Calculations on MnGeO (P1, #1) with r2SCAN yield a 24 component of the elastic stiffness tensor in Voigt notation of 18.0 GPa, a 25 component of the elastic stiffness tensor in Voigt notation of -0.1 GPa, a 26 component of the elastic stiffness tensor in Voigt notation of 1.6 GPa, a 34 component of the elastic stiffness tensor in Voigt notation of 10.3 GPa, a 35 component of the elastic stiffness tensor in Voigt notation of 1.1 GPa and a 36 component of the elastic stiffness tensor in Voigt notation of -0.8 GPa. With vdW-DF-cx, we obtain for Cd4Mg2YLa (P4/mmm, #123) (remark: doubtful: it includes the strain energy of another functional's geometry) a mixing energy relative to LaYCd6 and LaYMg6 in the P4/mmm structure of -96.65 meV per atom. With HSE06, we obtain for W2TeI2 (Cmcm) a computed lowest direct bandgap of 1.04 eV and a computed Eg^SOC of 1.01 eV. Calculations on CmPd2 (Fd-3m, #227) with optPBE-vdW (remark: not the ground state) yield a net spin moment of 2.34 μB per atom. Calculations on amorphous BNH (atomic ratio B:N:H = 59:8:33, mass density 1.968 g cm⁻³) with r2SCAN+rVV10 (remark: a learned potential made the glass) yield a Young's modulus of 194 GPa, an average number of nearest neighbors per atom of 5.62, a mean bond length ⟨d⟩ of 1.747 angstrom, a formation energy of -0.0762 eV per atom and a mean normal stress (positive in compression) of 7.4 GPa. Calculations on Al12InMg16 (Cm, #8) with r2SCAN yield a 11 component of the elastic stiffness tensor in Voigt notation of 100 GPa, a 12 component of the elastic stiffness tensor in Voigt notation of 29.8 GPa, a 13 component of the elastic stiffness tensor in Voigt notation of 31.6 GPa, a 22 component of the elastic stiffness tensor in Voigt notation of 89.2 GPa, a 23 component of the elastic stiffness tensor in Voigt notation of 46.9 GPa and a 33 component of the elastic stiffness tensor in Voigt notation of 82.7 GPa. Calculations on MnMg2Cl6 (C2/m, #12) (ferromagnetic configuration) with HSE06 yield a maximum site-projected spin moment of 4.568 Bohr magnetons. With r2SCAN, we obtain for NaCm(SO4)2 (P-1) a DOS effective mass md* of the conduction band of 43 m_e, an effective conduction band density of states (300 K) of 7.1e+21 per cm³, a CB1–CB2 separation within the CBM spin channel of 0.02 eV, a hole effective mass mh* of 10 m_e, a valence-band density-of-states effective mass of 13 m_e and an effective valence band density of states (300 K) of 1.1e+21 per cm³. Calculations on Al2CTe (I-42d, #122) with r2SCAN yield an energy above the convex hull of 103 meV per atom, an E_coh of 4.53 eV per atom, a density of 4.31 g/cm^3 and an energy of formation including the spin-orbit interaction of -0.254 eV per atom. Calculations on Y_Cd in In4CdAs4S (R3m, #160) (growth conditions most conducive to defect formation) with r2SCAN+rVV10 with HSE06 band edges yield a midgap formation energy of 1.00 eV. With r2SCAN, we obtain for GaGeAsSe (P3m1) an ordinary refractive index of 3.155 and a refractive index for light polarized along the c axis of 2.739. With HSE06, we obtain for MoTe2O7 (P21/c, #14) a largest principal value of the lattice thermal conductivity tensor at 300 K (HSE06, phonon BTE) of 1.60 W/m·K. With r2SCAN+U, we obtain for Fe6O7F5 (Pm, #6) a magnetic polarization J of 0.059 T. With r2SCAN, we obtain for AsP3O9 (Cc, #9) a nearest-neighbour bond length d(P–O) of 1.47 angstrom and a nearest-neighbour bond length d(As–O) of 1.89 angstrom. With r2SCAN+rVV10, we obtain for a TiN (100) [Fm-3m]/CsF (100) [Fm-3m] junction a shortest nearest-neighbour distance across the interface of 2.37 angstrom and an interface dipole of 3.03 eV. Experimentally, Ni2TiIn (Fm-3m) has a = 6.098 Å (X-ray diffraction). With optB88-vdW, we obtain for Ni2TiIn (Fm-3m) an a of 6.112 angstrom. Calculations on Cu3Si (Imm2, #44) with r2SCAN yield an intraband plasma frequency Ωp of 7.3 eV, a root mean square electron velocity on the Fermi surface of 1.00 ×10⁶ m/s, a logarithmic average phonon frequency ω_log of 19 meV, a λ-weighted rms phonon frequency √⟨ω²⟩ of 24 meV, an EPC constant λ × second moment of the phonon energy ⟨ω²⟩ of 170 meV² and a λ-weighted median phonon energy of 20 meV. Calculations on In4TiSc3 (P4/mmm, #123) with r2SCAN yield a site-resolved magnetic moment (Ti) of -1.03 Bohr magnetons. Calculations on GaIrLa2 (P21/m, #11) with r2SCAN yield a product of resistivity and electron mean free path along the least favourable axis of 23.7 ×10⁻¹⁶ Ω m². Calculations on CrPbCsCl6 (P312, #149) with r2SCAN+U+rVV10 yield a DOS effective mass md* of the conduction band of 10 m_e, an effective conduction band density of states (300 K) of 8.5e+20 per cm³, a CB1–CB2 separation within the CBM spin channel of 0.00 eV, a valence-band density-of-states effective mass of 20 m_e, an effective valence band density of states (300 K) of 2.2e+21 per cm³ and a splitting between the top valence band and the next same-spin band of 0.06 eV. With r2SCAN+rVV10, we obtain for a CoSi2 (111) [Fm-3m]/BeO (11-20) [P63mc] junction (remark: this method failed a lab check: work of separation) a work of separation (WoS) of 0.590 J/m². With HSE06+D3(BJ), we obtain for a sheet of TiSnSe2Te2 (P2/m) (1 layer) (remark: doubtful) a vacuum work function of 5.47 eV. Calculations on W4Mg3Se4S4Cl6 (P-3, #147) with r2SCAN+rVV10 yield a formation enthalpy of -1.38 eV per atom. With r2SCAN, we obtain for Nb4CuSr23O32 (Cm, #8) a density of 4.75 g/cm^3, an energy relative to competing phases of 67 meV per atom and an E_coh of 5.63 eV per atom.